Simulation summary

Formula; Symmetry; System; measured; Method; Remark; Result
NiZr₂Se₆; No. 12; -; -; r2SCAN+rVV10; -; "partial DOS of Ni 3d states at E_F per eV and Ni atom 0.64; partial DOS of Zr 4d states at E_F per eV and Zr atom 0.24; partial DOS of Se 4p states at E_F per eV and Se atom 0.43"
P-4m2 AlInAs2(100) [zincblende (110)] on Pna21 CdP2(100); -; -; -; r2SCAN+rVV10 with HSE06 band edges; -; "E_v(AlInAs₂) - E_v(CdP₂) 0.25 eV; E_c(AlInAs₂) - E_c(CdP₂) -0.47 eV"
ZnIn₂SeS₃; No. 1; holes; -; HSE06+SOC; -; "thermopower S with 1e+18 carriers/cm³ at 900 K 703 μV K⁻¹; thermopower S with 1e+19 carriers/cm³ at 900 K 506 μV K⁻¹; thermopower S with 1e+20 carriers/cm³ at 900 K 315 μV K⁻¹; thermopower S with 1e+21 carriers/cm³ at 900 K 158 μV K⁻¹"
CdSnAsP; R3m; holes; -; r2SCAN+SOC; The undoped crystal's own electrons and holes change the coefficient by 10 μV/K or more up to 10²⁰ per cm³ at 300 K, up to 10²⁰ at 600 K and up to 10²⁰ at 900 K, and the second set's often at heavier doping and lower temperature too. Those values, of which some even have their sign reversed, hang on the overlap, and on giving electrons and holes the same relaxation time. r2SCAN can close a real gap. HSE06 gives these bands a gap of 0.05 eV; "maximum power factor divided by relaxation time at 600 K with a Seebeck coefficient magnitude of at least 100 μV/K 21 ×10¹⁰ W/(m K² s); maximum power factor divided by relaxation time at 900 K with a Seebeck coefficient magnitude of at least 100 μV/K 33 ×10¹⁰ W/(m K² s)"
YAgIn; No. 189; -; -; r2SCAN; -; "number of 5p electrons per indium atom in filled states 2.5; DOS-weighted average of E − E_F over occupied In 5p states -2.40 eV"
Sr₄HfN₄; No. 2; -; -; r2SCAN; -; "hole mass 19° off [110] 1.5 mₑ; hole mass 12° off [11̄0] 1.8 mₑ; valence-band hole effective mass at an angle of 2° to c 3.2 mₑ"
Ni₅Cu₅Zn₂; No. 12; -; -; r2SCAN; -; "bare intraband plasma frequency ħω_p 4.70 eV; minimum unscreened plasma energy over polarizations 3.75 eV; lowest bulk plasmon energy 10.82 eV; negative of the ratio of the real to the imaginary part of the permittivity at 633 nm 0.44; solar absorptivity of the opaque material 34 %; VLT (10 nm film) 25 %"
ScBO3; Cmcm; -; -; HSE06; -; calculated E_g 5.94 eV
MgSnSi₂O₆; No. 15; -; -; r2SCAN; -; calculated minimum vertical band gap in the presence of SOC 3.65 eV
Rb₂PdC₂; No. 164; -; optical gap = 2.77 eV (at the absorption edge's inflection point, at an unstated temperature, by diffuse reflectance, on a powder); HSE06; -; calculated E_g 2.42 eV
Ba₃In₂Ge₂; No. 71; -; -; r2SCAN; -; "L* 72; CIELAB a* (+ red, − green) -1; CIE b* -2; metric chroma C*_ab 2"
KMnP; No. 129; -; -; r2SCAN; -; "E_hull 0.0 meV per atom; cohesive energy E_c 3.19 eV per atom; ρ_calc 3.04 g/cm3"